compound, space group, case, observed, theory, remark, result
CaRh₂As₂, "P4/nmm, no. 129", -, -, r²SCAN, -, ⟨V_Bader⟩(Ca) 13.3 Å³; ⟨V_Bader⟩(Rh) 19.4 Å³; ⟨V_Bader⟩(As) 18.7 Å³
NiRh₃Ga₂, "P3̄m1, no. 164", "(101̄0) slab, a half-occupied layer of NiRh termination above RhGa", -, r²SCAN, -, specific surface energy 2.10 J/m²
Ag8SnTe6, Pmn21, -, -, HSE, -, calculated band gap 0.77 eV
KUO₂S, "P4mm, no. 99", -, -, r²SCAN, -, net magnetic moment μ 0.00 Bohr magnetons per atom
TaPdPt4, C2/m, -, -, r²SCAN, -, principal component of the electric field gradient at the tantalum site 10.5 ×10²¹ V/m²; η_Q(Ta) 0.40; absolute value of the nuclear quadrupole coupling constant of tantalum 803 MHz; maximum tantalum nuclear quadrupole resonance (NQR) frequency 169 MHz; principal component of the electric field gradient at the palladium site 7.97 ×10²¹ V/m²
Mg8Ir2Pt, Immm, -, -, r²SCAN, -, spectral width of the indefinite-permittivity range 0.00 eV; interband ε_2 averaged over 800–2500 nm 33
Fe₂OsTe₆, "P3̄1m, no. 162", -, -, r²SCAN, -, formation energy from the elements -0.03 eV per atom
Nb₃Tc₄ZnSi, "I4mm, no. 107", -, -, GGA-PBEsol, -, net magnetic moment μ 0.00 Bohr magnetons per atom
Cs₂LiVS₄, "Fddd, no. 70", at 300 kelvin, -, r2SCAN+rVV10, -, upper cut-off frequency enclosing 50% of the integrated spectral thermal conductivity κ(ω) for 100 nm grains 45 1/cm; upper cut-off frequency enclosing 90% of the integrated spectral thermal conductivity κ(ω) for 100 nm grains 219 1/cm
CaCoIrAs₂, "I4̄m2, no. 119", -, -, r²SCAN, -, principal component of the electric field gradient at the arsenic site 9.84 ×10²¹ V/m²; η_Q(As) 0.03; absolute value of the nuclear quadrupole coupling constant of arsenic 74.0 MHz; maximum arsenic nuclear quadrupole resonance (NQR) frequency 37.0 MHz
GaAlB₂N₄, "R3m, no. 160", (0001) plane strained biaxially by -0.5%, -, GGA-PBEsol, -, "lowest zone-centre optic mode frequency (negative when imaginary) 119.4 1/cm; lattice thermal conductivity (κ_xx + κ_yy + κ_zz)/3 at 300 K 35.98 W/(m·K); κ_L (⊥ c, 300 K) 43.45 W/(m·K); average lattice thermal conductivity of the isotopically pure crystal at 300 K 37.45 W/(m·K)"
RuAl₂, "I4/mmm, no. 139", +1% [110] uniaxial strain, -, r²SCAN, -, energy relative to the unstrained structure 1.308 meV atom⁻¹; stress along the uniaxial loading direction (positive for tension) 3.102 GPa
Hg₂ZnTe₃, "Imm2, no. 44", -, -, r²SCAN, without LO-TO splitting, ω_max(Γ) 170 1/cm
Y(BH₄)₃, "Fm3̄c, no. 226", "Ho substituting for Y (HoY), in equilibrium with the host's decomposition products", -, r2SCAN with HSE06 band edges, further charges may be stable, defect formation energy at the valence band maximum (q = 0) 0.10 eV
PrCo₂Ga, "P2/m, no. 10", -, -, r²SCAN, 4f levels left out, calculated band gap 0.00 eV
P-31m InSiTe3(0001) on I41/amd YVO4(100), -, -, -, r2SCAN+rVV10 with HSE06 band edges, -, valence band offset of the film with respect to the substrate 3.07 eV; conduction band offset of the film with respect to the substrate -0.51 eV
Sr₃ScAs₃, "Pnma, no. 62", -, -, r2SCAN+rVV10, -, elastic constant C11 62.9 GPa; elastic constant C12 32.6 GPa; elastic constant C13 25.7 GPa; elastic constant C22 85.1 GPa; elastic constant C23 32.1 GPa; elastic constant C33 67.7 GPa
IrPdAl2, P4/mmm, -, -, r²SCAN, -, ε_2^inter(3 eV) 7.5; ε_2^inter(5 eV) 6.7
rhodochrosite (MnCO3), R-3c, -, "C11 = 224 GPa (Brillouin scattering), C12 = 93 GPa (Brillouin scattering), C13 = 76 GPa (Brillouin scattering)", optB86b-vdW, -, modulus of elasticity in shear (isotropic) 45.4 GPa; Young's modulus of a randomly oriented polycrystal 119 GPa; isotropic Poisson ratio ν 0.312; stiffness matrix element C11 208 GPa; stiffness matrix element C12 88.2 GPa; stiffness matrix element C13 70.8 GPa
Ti2GeSi3, C2221, (131) surface, -, r²SCAN, -, specific surface energy 1.69 J/m²
GeSi₇, "P4̄m2, no. 115", -, -, DFT-LDA, -, calculated band gap 0.43 eV
Hf3V8Cr, P3m1, -, -, r²SCAN, the magnetic order is undecided, net magnetic moment μ 0.00 Bohr magnetons per atom
La₄Te₇, "P4̄2m, no. 111", -, -, HSE, -, calculated band gap 0.00 eV
HfCu2, P6/mmm, -, -, r²SCAN, -, atomic volume 14.8 Å^3/atom
C₁₇H₁₈ClNO, "P1̄, no. 2", -, -, r2SCAN+rVV10, -, atomic volume 9.3 Å^3/atom
alpha-NaFeO2-type KBiS₂, -, S self-interstitial (Sᵢ), -, DD-RSH-CAM, further charges may be stable, charge-state transition level (4+/2+) referenced to the VBM 0.62 eV; charge-state transition level (4+/2+) under the CBM 1.74 eV; charge-state transition level (2+/0) referenced to the VBM 1.04 eV; charge-state transition level (2+/0) under the CBM 1.31 eV
SnSbSe2, P21/m, -, -, TPSS, -, density of states N(E) averaged over approximately E_F ± 0.2 eV 0.191 states/eV per atom
HfReSi, "P6̄2m, no. 189", "neutral vacancy on the Si sublattice (VSi), under Si-rich growth conditions, lattice site 2d (1/3, 2/3, 0.5)", -, r²SCAN, -, formation energy without structural relaxation 4.40 eV; change in total magnetization 0.0 Bohr magnetons
La₂ScCo₉, "R3̄m, no. 166", -, -, r²SCAN, -, "resistivity × MFP, worst axis 20.8 ×10⁻¹⁶ Ω m²; degree of transport spin polarisation 51 %"
CaBiIn2Te4, P2/m, -, -, r2SCAN+rVV10, -, elastic constant C11 68.0 GPa; elastic constant C12 21.1 GPa; elastic constant C13 32.6 GPa; elastic constant C22 69.1 GPa; elastic constant C23 31.6 GPa; elastic constant C33 63.8 GPa
Pb₂O₃, "Cmcm, no. 63", hole transport, -, HSE06+SOC, -, absolute Seebeck coefficient S(T = 900 K) at doping level N = 1e+18 cm⁻³ 822 uV/K; absolute Seebeck coefficient S(T = 900 K) at doping level N = 1e+19 cm⁻³ 624 uV/K; absolute Seebeck coefficient S(T = 900 K) at doping level N = 1e+20 cm⁻³ 426 uV/K; absolute Seebeck coefficient S(T = 900 K) at doping level N = 1e+21 cm⁻³ 235 uV/K
CaMg₂In₃, "P6₃/mmc, no. 194", -, -, r²SCAN, -, elastic constant C11 59.5 GPa; elastic constant C12 47.5 GPa; elastic constant C13 19.6 GPa; elastic constant C33 70.0 GPa; elastic constant C44 11.1 GPa